First-principles data

| Formula | Symmetry | System | Functional | Remark | Result | lab value |
|---|---|---|---|---|---|---|
| La2O3 | P-3m1 | migration of the Ru interstitial, hexagonal, +1 charge state, unpaired electrons: 1 | HSE06 hybrid DFT | - | migration energy in the (0 0 1) plane 1.94 eV | - |
| C17H12Cl2FeO | P-1 | - | r2SCAN+rVV10 | - | enthalpy of formation -0.04 eV atom⁻¹ | - |
| SrAl2Sb2O7 | R32 | (11-20) face | r2SCAN meta-GGA | - | surface energy σ 0.83 J/m^2 | - |
| Cl | Pbca | at 2 GPa | DFT-LDA | - | average volume per atom 19.9 Å3/atom | Cl (Cmce) at ambient pressure: volume = 28.86 Å³/atom (113 K, diffraction) |
| HfZr2Ti2N5 | Immm | neutral Zr vacancy, 50-atom cell | AM05 | - | electronic density of states near the Fermi level (within about 0.4 eV) 0.362 states/eV per atom | - |
| BaAuIn5 | P4/mmm | - | r2SCAN meta-GGA | - | unscreened plasma energy of the conduction electrons 5.27 eV; lowest bare plasma energy over all polarisations 4.72 eV; lowest plasmon excitation energy 11.10 eV; quasi-static Q_LSPR (−ε_1/ε_2) at 633 nm 0.90; opaque-surface solar absorptance α_sol 27 %; luminous transmittance of a 10 nm thick film 22 % | - |
| AcV3O9 | C2221 | - | r2SCAN meta-GGA | - | Ac 6d orbital occupancy per atom 0.9; actinium 6d band centre (filled states only, valence band top at zero) -2.62 eV; Ac 5f orbital occupancy per atom 0.4; actinium 5f band centre (filled states only, valence band top at zero) -1.96 eV; V 3d orbital occupancy per atom 2.9; vanadium 3d band centre (filled states only, valence band top at zero) -3.17 eV | - |
| Ti3TaO8 | P2 | (111) face, top layer O, then O and O, from the bulk band edges | HSE06 hybrid DFT | - | surface EA 4.41 eV | - |
| Ge→Sb substitution at the TiGe2(010)/Ge(001) junction interface | - | 1.24×10¹⁴ per cm² | HSE06 hybrid DFT | an idealized interface; the same calculation in r2SCAN failed its lab check | electron SBH 0.52 eV; p-type Schottky barrier height 0.23 eV | - |
| V2RhIr | Amm2 | - | r2SCAN meta-GGA | - | Drude plasma energy ħΩ_p 3.41 eV; root-mean-square Fermi velocity 3.93 ×10⁵ m/s; resistivity–mean free path product (ρλ) 17.8 ×10⁻¹⁶ Ω m²; minimum plasma energy ħω_p 2.88 eV; Drude plasma energy (maximum over directions) 4.19 eV; figure of merit ρλ along the optimal transport axis 11.9 ×10⁻¹⁶ Ω m² | - |
| Rb2KF3 | Immm | - | r2SCAN shifted to the HSE06 gap | - | photon energy at which the direct absorption coefficient reaches 1 μm⁻¹ 7.89 eV; calculated energy difference ΔE (absorption onset minus band gap) 0.10 eV; photon energy at which the direct absorption coefficient reaches 10 μm⁻¹ 8.78 eV; direct contribution to the absorption coefficient at 589 nm 0.00 per μm; ideal solar conversion efficiency of a 0.5 micron thick PV cell without phonon-assisted absorption 0.0 % | - |
| LiLaZn2H8 | P-3 | - | r2SCAN shifted to the HSE06 gap | - | photon energy at which the direct absorption coefficient reaches 1 μm⁻¹ 3.55 eV; calculated energy difference ΔE (absorption onset minus band gap) 0.11 eV; photon energy at which the direct absorption coefficient reaches 10 μm⁻¹ 3.70 eV; direct contribution to the absorption coefficient at 589 nm 0.00 per μm; ideal solar conversion efficiency of a 0.5 micron thick PV cell without phonon-assisted absorption 1.0 % | - |
| HfZrZnAl | I-4m2 | - | r2SCAN meta-GGA | - | Hf 5d orbital occupancy per atom 3.3; occupied Hf 5d band center relative to the Fermi level -1.88 eV; Zr 4d orbital occupancy per atom 3.4; occupied Zr 4d band center relative to the Fermi level -1.79 eV; Zn 3d orbital occupancy per atom 9.9; occupied Zn 3d band center relative to the Fermi level -7.29 eV | - |
| Mg2Al5 | C2/c | - | r2SCAN meta-GGA | - | V_zz(Mg) 0.15 ×10²¹ V/m²; asymmetry parameter of the electric field gradient at Mg 0.45; magnitude of e²qQ/h at the Mg site 0.723 MHz; highest Mg NQR frequency 0.209 MHz | - |
| CsErCdTe3 | Cmcm | - | r2SCAN+rVV10 | - | mean Cs on-site force constant 24 N/m; mean Er on-site force constant 85 N/m; mean Cd on-site force constant 85 N/m; mean Te on-site force constant 83 N/m | - |
| MgCd2S2Se | Imm2 | - | r2SCAN+rVV10 | - | average volume per atom 25.3 Å3/atom | - |
| Bi1.5As0.5S3 | Pnma | random alloy | HSE06 hybrid DFT | - | band gap to the lowest conduction band at (0.5, 0, 0.5) on the Brillouin zone boundary 2.21 eV; separation between the VBM and the conduction-band edge close to wave vector (0, 0.26, 0) 2.26 eV | - |
| TiRuNiAl | F-43m | - | DFT-LDA | - | average volume per atom 12.8 Å3/atom | - |
| AgFeCl5 | C2/c | (10-1) face | r2SCAN+rVV10 | - | surface energy σ 0.24 J/m^2 | - |
| KNd(NH2)4 | C2/c | - | r2SCAN meta-GGA | - | electron effective mass m_n* (density of states) 0.48 m₀; CB effective density of states at room temperature 8.4e+18 cm⁻³; energy difference between the first and second conduction bands 1.11 eV; m_h* 5.5 m₀; hole DOS effective mass 5.0 m₀; effective density of states in the valence band at room temperature 2.8e+20 cm⁻³ | - |
| CBr2Se4 | Pna21 | at 1.5 GPa | DD-RSH-CAM | - | calculated minimum direct band gap 2.353 eV | - |
| BiO2 | C2/c | - | r2SCAN meta-GGA | - | hole conductivity effective mass (directional harmonic mean) 2.035 m₀ | - |
| Y2ScMgN | P4/mmm | - | r2SCAN meta-GGA | - | average QTAIM atomic volume of Y 20.1 Å3; average QTAIM atomic volume of Sc 17.4 Å3; average QTAIM atomic volume of Mg 33.5 Å3; average QTAIM atomic volume of N 16.7 Å3 | - |
| Al3RhGa2 | Immm | - | r2SCAN meta-GGA | - | frequency of the lowest Γ-point optical mode (negative values denote imaginary frequencies) 63.26 cm^-1 | - |
| orthorhombic I | - | - | r2SCAN meta-GGA | - | calculated minimum direct band gap 1.31 eV | band gap = 1.3 eV |
| ordered Mg0.5Cd0.5O | R3m | - | vdW-DF3-opt2 | - | conduction-band effective mass 0.19 m₀ | - |
| Sr2ZnBiP | P21/m | C replacing P | r2SCAN+rVV10 with HSE06 band edges | - | (0/-) defect level above the top of the valence band 0.16 eV; (0/-) defect level below the bottom of the conduction band 0.68 eV | - |
| Al(111) on BiNbO4(010) | - | - | r2SCAN+rVV10 | this method failed a lab check: work of separation | W_sep 0.789 J/m^2 | - |
| α-quartz SiO2 | P3221 | Al on Si's site next to B on Si's site | r2SCAN meta-GGA | the host may rearrange around Al_Si–B_Si(0) | E_b (positive means attraction) for Al_Si^{0} + B_Si^{0} ⇌ (Al_Si–B_Si)^{0} 0.66 eV | - |
| tetragonal MoO2(001) on t-HfO2(001) | - | - | r2SCAN+rVV10 | this method failed a lab check: work of separation | W_sep 2.98 J/m^2 | - |
| Ti3Ge | Cmcm | - | r2SCAN meta-GGA | - | crystallographic density D_x 5.60 g/cc; formation energy with respect to competing phases 47 meV/atom; cohesive energy of the solid 4.94 eV atom⁻¹; Fermi-level density of states 0.48 per eV per atom | - |
| SrRhAsO6 | P312 | - | HSE06 hybrid DFT | - | electronic contribution to the dielectric constant 5.14; refractive index n 2.27; n_max − n_min 0.651; electronic zero-frequency reflectivity R(0) 0.151; electronic dipole polarizability 16.4 Å³ per formula unit | - |